According to r2SCAN, Al5As3Se3 in Pmm2 has a vibrational Helmholtz energy A_vib at 50 K of 42 meV/atom, a vibrational Helmholtz energy A_vib at 100 K of 38 meV/atom, a vibrational Helmholtz energy A_vib at 200 K of 23 meV/atom, a vibrational Helmholtz energy A_vib at 298 K of -3 meV/atom, a vibrational Helmholtz energy A_vib at 600 K of -122 meV/atom and a vibrational Helmholtz energy A_vib at 1000 K of -337 meV/atom.
At the r2SCAN level, the (100) surface plane of yttrium copper telluride (Y2CuTe) in Cmcm (slab thickness = 8.1 Å) shows an average nearest-neighbour interatomic distance of 2.888 Å, a film thickness (nucleus to nucleus) of 7.135 Å and a smallest interatomic separation of 2.549 Å.
According to r2SCAN, manganese platinum germanide (Mn2Pt5Ge) in Pbam has an average Bader volume per Mn atom of 9.7 Å^3, an average Bader volume per Pt atom of 17.7 Å^3 and an average Bader volume per Ge atom of 11.9 Å^3.
According to HSE06, Li6PO5I in F-43m (+1% biaxial strain in the (001) plane) has an average volume per atom of 12 A^3/atom.
At the r2SCAN level, barium scandium silver selenide (BaScAgSe3) in P2_1/m shows a harmonic average of the effective mass of holes over crystal directions of 0.526 mₑ.
According to r²SCAN+rVV10, Ba4Sb2N in I4/mmm has an average volume per atom of 36 A^3/atom.
At the r²SCAN+U level, Sr2Fe3Sb(PO4)6 in R3 shows a C11 of 95.7 GPa, a C12 of 1.5 GPa, a C13 of 51.7 GPa, a C33 of 196 GPa, a C44 of 54.9 GPa and a C14 of -9.3 GPa.
According to r2SCAN, intermetallic PtAg8 in I4/mmm has a density of 11.51 g/cm^3, a formation energy ΔE_cp relative to the most competing phases of 9 meV/atom, an energy of cohesion of 3.20 eV/atom and a density of states at the Fermi level of 0.25 per eV per atom.
According to r²SCAN+rVV10, niobium ruthenium selenide (NbRuSe4) in C2/m has an E_f of -0.8 eV/atom.
At the PBEsol level, Li incorporated on the Fe sublattice (8-fold site) in iron silicide (Fe5Si3) in P6_3/mcm (doped with 5% lithium) shows a density of electronic states g(E) within roughly 0.4 eV on either side of the Fermi level of 0.901 states/eV per atom, a spin polarization near E_F of -23.81 %, a total spin moment m_s of the cell of 24.75 Bohr magnetons and a maximum local spin moment of 1.641 Bohr magnetons.
According to dielectric-dependent PBE0, amorphous Si0.6Dy0.4O1.54N0.17 on GaN (remark: a learned potential made the glass; 4f levels left out) has a calculated forbidden gap width of the dielectric of 6.723 eV.
When unstrained InSb (F-43m) is measured, the thermal conductivity is 16 W/(m K) (300 K, lattice part). At the PET-OMAD-S+D3(BJ) (machine-learned potential) level, zinc-blende indium monoantimonide in F-43m ([110] axis strained uniaxially by +2%) shows a frequency of the lowest Γ-point optical mode (negative values denote imaginary frequencies) of 180.3 cm⁻¹, a directionally averaged lattice thermal conductivity κ_L at 300 K of 12.35 W/m·K and a Tr(κ_L)/3 at 300 K with zero isotopic mass variance of 12.42 W/m·K.
At the r²SCAN+rVV10 level, Sn3Se2S2 in C2/m (temp. 600 K) shows a κ_L along b of 1.9 W/m·K.
At the r2SCAN level, ZrGe2Si in Cmcm shows a shear elastic modulus of 79 GPa and a Young modulus of 192 GPa.
At the r2SCAN level, intermetallic Hf2Mo3Cr in R-3m shows a unit-cell edge length a of 5.297 Å, a c-axis length of 12.67 Å, a density of 11.28 g/cm^3, an average nearest-neighbour interatomic distance of 2.752 Å and an average distance from Hf to its 16 nearest neighbors of 3.116 Å.
At the Meep, on r²SCAN level, lithiated spinel LiTiO2 shows a contrast of the reticle's dense line/space pattern of 99.5 % and a two-pitch best-focus delta of the mask of 15.4 nm.
According to r²SCAN+U+rVV10, Mn(H2PO4)2 in C2/c has a density of 2.92 g/cm^3 and a formation energy ΔE_cp relative to the most competing phases of 24 meV/atom.
According to optB88-vdW, Cd3ZnS3Te in P3m1 (remark: without LO-TO splitting) has a highest phonon wavenumber at q = 0 (without LO–TO splitting) of 309 cm⁻¹.
According to PBEsol, a (100) slab of intermetallic BaMgIn3 (thickness ~7 Å, Ga replacing the outermost In atoms) has a work function φ of 3.2 eV.
According to r²SCAN+rVV10, CaSb2F8 in C2/m has a mean Bader effective charge Q_B of Ca of 1.71 e, a mean Bader effective charge Q_B of Sb of 2.25 e and a mean Bader effective charge Q_B of F of -0.78 e.
According to PET-OMat-S (machine-learned potential), HfZrPt4Ni2 in I4/mmm has a polycrystalline transverse sound velocity of 2.523 km/s and a Debye temperature derived from elastic moduli of 337.3 K.
According to r²SCAN+rVV10, CaGeCl4 in C2 has an average volume per atom of 27 A^3/atom.
At the HSE06 level, intermetallic CdAuIn in F-43m shows a calculated band gap of 0.0 eV.
According to r2SCAN, intermetallic VAgZn2 in P4/mmm has an electric field gradient V_zz at V of -0.28 ×10²¹ V/m², a V-site field-gradient asymmetry parameter of 0.00, a V quadrupolar coupling constant C_Q (absolute value) of 0.358 MHz, a highest nuclear quadrupole resonance frequency of vanadium of 0.077 MHz, an electric field gradient V_zz at Ag of 4.88 ×10²¹ V/m² and an Ag-site field-gradient asymmetry parameter of 0.00.
Measurements on BaSe3 (P-421m) find a smallest direct gap of 1.7 eV (powder, optical absorption edge) and a band gap of 1.6 eV (powder, optical absorption edge). At the HSE06 level, BaSe3 in Pc shows a calculated lowest direct bandgap of 1.55 eV and a calculated E_g^SOC of 1.50 eV.
At the r²SCAN+rVV10 level, bismuth indium aluminum selenide (BiInAl2Se6) in C2/c shows an electric field gradient V_zz at Bi of -4.35 ×10²¹ V/m², a Bi-site field-gradient asymmetry parameter of 0.98, a Bi quadrupolar coupling constant C_Q (absolute value) of 44.4 MHz, a highest nuclear quadrupole resonance frequency of bismuth of 6.79 MHz, an electric field gradient V_zz at In of -11.0 ×10²¹ V/m² and an In-site field-gradient asymmetry parameter of 0.21.
At the r2SCAN level, intermetallic BaPdAl3 in I4mm shows a number of 5p electrons per barium atom in filled states of 5.9, an occupied Ba 5p band center relative to the Fermi level of -13.14 eV, a number of 4d electrons per palladium atom in filled states of 9.4, an occupied Pd 4d band center relative to the Fermi level of -3.34 eV, a number of 3p electrons per aluminum atom in filled states of 2.3 and an occupied Al 3p band center relative to the Fermi level of -2.55 eV.
According to HSE06, MgAl2GeN4 in I-42m has a calculated lowest direct bandgap of 4.73 eV, a calculated E_g^SOC of 4.72 eV, a density of 3.90 g/cm^3 and a formation energy ΔE_cp relative to the most competing phases of 41 meV/atom.
Experimentally, NbO2 (I41/a) has a band gap of 0.88 eV. At the GW (G0W0@HSE06) level, α-niobium(IV) oxide shows a calculated band gap of 1.8 eV.
At the HSE06 + spin-orbit coupling level, p-type carriers in Ag3SbSe2S2 in C2 shows a S at carrier concentration 1e+18 cm⁻³ and T = 900 K of 675 μV/K, a S at carrier concentration 1e+19 cm⁻³ and T = 900 K of 494 μV/K, a S at carrier concentration 1e+20 cm⁻³ and T = 900 K of 306 μV/K and a S at carrier concentration 1e+21 cm⁻³ and T = 900 K of 153 μV/K.
According to the study of a defect (r²SCAN, against HSE06's band edges), Zr incorporated on the Nb sublattice in copper tantalum niobium sulfide (Cu15TaNb4S20) in R3m has an E_form (mid-gap Fermi level, growth conditions favoring the defect) of 0.67 eV.
According to r2SCAN, rhodium indium silicide (Rh2InSi) in P4/mmm has a L* of 75, an a* (CIELAB colour) of -2, a CIE 1976 b* coordinate of 3 and a CIELAB chroma of 4.